According to HSE06, Zn$_3$Te$_2$Se in Cc has a theoretical least direct gap of 2.08 eV, a density of 5.44 g/cm³ and an energy above competing phases of 14 meV/atom.
At the r2SCAN level, Ti$_4$CN$_3$ in R$\bar{3}$m shows a shear modulus of 205 GPa, a Young's modulus of 498 GPa, a Poisson ratio of 0.21, a density of 5.29 g/cm³, a hydrostatic bulk modulus of 288 GPa and a universal anisotropy index of 0.03.
According to r2SCAN+rVV10, a stack of two Mg(OH)$_2$ monolayers has a work of separation of 0.544 J/m², a shear stiffness of 68.1 GPa/nm and a gap between the layers' outermost nuclei of 0.625 Å.
At the r2SCAN level, Hf3O3N2 in Cm shows an electron mass (along b) of 0.58 m_e, an electron mass (at 13° from a) of 1.8 m_e and an electron mass (at 13° from the normal to the ab plane) of 8.5 m_e.
At the r2SCAN level, Y$_2$Pd$_3$Pt$_3$ in Pmmm shows an interband ε2 (0.5 eV) of 14, an interband ε2 (0.75 eV) of 8.8, an interband ε2 (1 eV) of 7.3, an interband ε2 (1.25 eV) of 9.4, an interband ε2 (1.5 eV) of 15 and an interband ε2 (2 eV) of 22.
Measurements on BP (F-43m) find a C11 of 354 GPa (single crystal, picosecond interferometry at room temperature), a C12 of 100 GPa (293 K) and a C44 of 190 GPa (single crystal, picosecond interferometry at room temperature). According to r2SCAN, c-BP has an elastic constant (C11) of 361 GPa, an elastic constant (C12) of 73.5 GPa and an elastic constant (C44) of 197 GPa.
According to r2SCAN, CuAgAl$_2$ in Cmcm has a field gradient Vzz (Cu) of -0.51 ×10²¹ V/m², a field gradient's asymmetry (Cu) of 0.31, a quadrupole coupling size (Cu) of 2.69 MHz, a highest NQR line (Cu) of 1.37 MHz, a field gradient Vzz (Ag) of -2.93 ×10²¹ V/m² and a field gradient's asymmetry (Ag) of 0.96.
At the PBE0 level, Ag on Zn's site next to Cl on O's site in wurtzite ZnO in P63mc shows a transition level above valence band (+1/0) of 1.10 eV.
At the r2SCAN level, NASICON-type KZr$_2$(PO$_4$)$_3$ shows an isochoric specific heat at 298 K of 0.592 J/(g K).
At the HSE06 level, V$_\text{Si}^{0}$ (site 4 of 4) in CrSi$_4$P$_4$ in P1 (calculated in a cell of 36 atoms) shows a density of states within about 0.4 eV of the Fermi level of 0.102 states/eV per atom, a spin polarisation near the Fermi level of -63.87 %, a net spin moment of the cell of 12 μB and a largest spin moment on one atom of 3.243 μB.
At the r2SCAN+rVV10 level, Sr$_5$SiSb$_2$ in Pnma shows a gap slope with pressure of -63.5 meV/GPa, a theoretical gap slope with log volume of 1.84 eV, a theoretical least direct gap slope with log volume of 1.84 eV and a hydrostatic bulk modulus of 28.9 GPa.
Experimentally, Pr(NO3)3·6H2O (P-1) has a refractive index of 1.476 (at 589 nm, least principal value). At the r2SCAN+rVV10 shifted to the HSE06 gap level, Pr(NO3)3·6H2O in P-1 shows a refractive index at long wavelengths of 1.57, an electronic permittivity of 2.47, a refractive index at 589 nm of 1.59, a birefringence at long wavelengths of 0.118, a birefringence at 589 nm of 0.125 and a Abbe number of 48.
At the r2SCAN level, Ag$_6$SbF$_{12}$ in R$\bar{3}$ shows an elastic constant (C11) of 57.9 GPa, an elastic constant (C12) of 48.6 GPa, an elastic constant (C13) of 36.4 GPa, an elastic constant (C33) of 56.3 GPa, an elastic constant (C44) of 2.4 GPa and an elastic constant (C14) of 0.3 GPa.
According to HSE06, MoNbSi6Ta in P2, no. 3 has a volume of 14.0 Å³ per atom.
According to a dielectric-dependent hybrid + SOC, the BaTi$_{0.5}$Ge$_{0.5}$O$_3$/Ba$_{0.5}$Pb$_{0.5}$Zr$_{0.5}$Ge$_{0.5}$O$_3$ interface, coherently strained to (001)-oriented SrTiO$_3$ (remark: this method failed a lab check: barrier for electrons) has an electron barrier from the first layer into the second of 0.354 eV.
At the r2SCAN level, NaBa$_3$RuIrO$_9$ in P6$_3$mc shows a sizes of spin moments (with spin-orbit coupling, Ru) of 1.31 μB, a sizes of spin moments (with spin-orbit coupling, Ir) of 0.96 μB and a net spin moment (with spin-orbit coupling) of 0.12 μB per formula unit.